DFT results

Within r2SCAN meta-GGA, Pb₄MgIn₂O₈ in P-1 is found to have a formation energy of -1.54 eV per atom.
Within DFT (PBEsol), tetragonal silicon(IV) sulfide (-1.5% (001) biaxial strain) is found to have an εzz (z normal to the (001) plane) of 1.687 %.
Within DD-r²SCANH, lithium metatitanate in Cmc2₁ is found to have an excess of the smallest direct bandgap over the fundamental bandgap at the DD-r2SCANH level of 0.08 eV.
Within r2SCAN meta-GGA, Zr₂BSe MAX phase is found to have a computed E_gap of 0.00 eV.
TaNb₂CN₂ in P3m1 was studied in DFT (PBEsol), where its basal-plane ρλ equals 10.95 10⁻¹⁶ Ω m², its ρλ along the c-axis equals 34.75 10⁻¹⁶ Ω m², its νH equals 0.237, its longitudinal wave speed cL in a polycrystal equals 7.625 km/s, its transverse sound velocity vt of the polycrystalline aggregate equals 4.476 km/s and its Debye temperature derived from elastic moduli equals 667.5 K.
Within PET-MAD-S 1.6 (machine-learned potential), NbZrN₂ in P-6m2 is found to have a mean atomic volume of 11.3 A^3/atom.
Within r2SCAN meta-GGA, YPt in Cmcm is found to have a net magnetization of 0.00 μB/atom.
ordered Hf₀.₂₅Zr₀.₇₅O₂ in P-4m2 (-2.4% (001) biaxial strain) was studied in PBEsol+SOC, where its computed E_gap equals 4.20 eV.
potassium hexachlorotantalate(IV) in Fm-3m was studied in DFT (PBE), where its mean atomic volume equals 28.8 A^3/atom. When K2TaCl6 (Fm-3m) is measured, the volume is 27.72 Å³/atom (293 K, diffraction).
CuAu-ordered In₀.₅Ga₀.₅Sb was studied in PET-OMAD-S (machine-learned potential), where its C44 equals 29.86 GPa, its νH equals 0.274, its Vickers hardness predicted by an empirical model equals 3.430 GPa, its longitudinal wave speed cL in a polycrystal equals 3.596 km/s, its transverse sound velocity vt of the polycrystalline aggregate equals 2.007 km/s and its Debye temperature derived from elastic moduli equals 210.6 K.
KNa₃WO₅ in C2/m was studied in r²SCAN+rVV10, where its bulk modulus K equals 58 GPa.
Within r²SCAN+rVV10, a (01-12)-oriented UWO₆ surface in R-3 is found to have a surface semilocal IP of 8.95 eV and a depth of the conduction band minimum below the vacuum level in semilocal DFT of 6.93 eV.
Within r²SCAN+U, Fe₂O(AsO₄) in C2/c is found to have a maximal altermagnetic spin-splitting energy of 0.41 eV and a mean altermagnetic spin-splitting energy ⟨ΔE⟩ of 0.088 eV.
ZnBe2N2 in P-4m2 was studied in r²SCANh, where its formation energy equals -0.81 eV per atom.
samarium orthovanadate in I4₁/amd (temperature: 300) was studied in Boltzmann equation in PET-OMat, on a structure that the potential relaxed and DFT didn't, where its Tr(κL)/3 at 300 K (BTE, ML interatomic potential) equals 6.75 W/(m K), its maximum directional lattice thermal conductivity κ_lat at T = 300 K (BTE with MLIP force constants) equals 8.83 W/(m K), its smallest principal value of the MLIP-based BTE lattice thermal conductivity tensor at 300 K equals 5.71 W/(m K), its lattice thermal conductivity anisotropy ratio κ_max/κ_min at 300 K (BTE, machine-learned potential) equals 1.55, its mean lattice contribution to the thermal conductivity at 300 K with all elements monoisotopic (Boltzmann equation, machine-learnt potential) equals 6.82 W/(m K) and its average phonon broadening relative to mode frequency at 300 K from the BTE with a machine-learning force field equals 2.1 %.
Within r²SCAN+rVV10, AlSb in F-43m (+0.8% uniaxial strain along [110]) is found to have a mean atomic volume of 29.4 A^3/atom. In the lab, unstrained AlSb (F-43m) shows a volume of 28.86 Å³/atom (diffraction).
Within DFT (PBE), Sc₂NiSi₂ in C2/m is found to have a computed E_gap of 0.00 eV.
Within PW91, HfTaC₂ in P4/mmm (superlattice period 1 + 1) is found to have a mean atomic volume of 11.8 A^3/atom.
Within MEAM (force field), Ti in P6/mmm (at 3 GPa) is found to have a frequency of the lowest Γ-point optical mode (negative values denote imaginary frequencies) of 70.52 cm-1.
HfO2: the (−111) surface of monoclinic HfO2 with 2 Cl, 2 F and 2 H added, structure b3480a was studied in PBEsol, where its energy relative to the initial configuration equals -3.07 eV.
NiCuAl in P3m1 was studied in DFT-LDA, where its mean atomic volume equals 11.6 A^3/atom.
Within HSE06 hybrid DFT, rubidium lead trichloride in Pnma is found to have a computed minimum direct band gap of 4.96 eV.
ordered Sn₀.₃₇₅Ge₀.₆₂₅ in P3m1 was studied in vdW-DF-cx, where its computed E_gap equals 0.00 eV.
zinc-blende gallium monophosphide in F-43m (at a pressure of 0.5 GPa) was studied in RPBE+D3+SOC, where its effective mass of electrons equals 0.31 mₑ. When GaP (F-43m) is measured, the electron mass is 0.25 m_e (n-type, cyclotron mass, B along [100], pulsed-field cyclotron resonance).
Within PET-OMAD-S (machine-learned potential), rock-salt potassium bromide is found to have a mean atomic volume of 35.1 A^3/atom. Experimentally, it has a volume of 35.94 Å³/atom (diffraction).
CaMgBiI in P-3m1 was studied in r²SCAN+rVV10, where its exfoliation energy equals 10.7 meV/Å^2.
a (100)-oriented ordered In₀.₈Ga₀.₂P₀.₂As₀.₈ surface in I-4m2 (film thickness 8.4 Å) was studied in HSE06 hybrid DFT, where its computed minimum direct band gap equals 1.613 eV.
Within PBE+D3(BJ), beryllium in P6₃/mmc is found to have a N(E) within ~0.2 eV of EF of 0.049 states/eV per atom.
In₂AlP₃ in I-4m2 was studied in PBE+D3, where its mean atomic volume equals 24.1 A^3/atom.
W₂MoSi₆ in C2/m was studied in SevenNet-l3i5 (machine-learned potential), where its mean atomic volume equals 13.7 A^3/atom.
TlAgCdSe₂ in P2/m was studied in r²SCAN+rVV10, where its net magnetization equals 0.00 μB/atom.
Within an optimally tuned hybrid (PBE-based), RbGaSn₂O₆ in C2/m is found to have a tuned fraction of short-range exact exchange of 25.7 % and a ⟨r²⟩ − ⟨r⟩² of the Wannier function used for tuning of 0.88 Å².